## C3H3ON (P21/c, 32 atoms per cell, 100 K, diffraction)
Experimental results
volume of the unit cell: 287 Å³

## MgCu1.5Ge0.5 (alloy, MgZn2 type, P63/mmc, 12 atoms per cell, x-ray diffraction)
Experimental results
volume of the unit cell: 176 Å³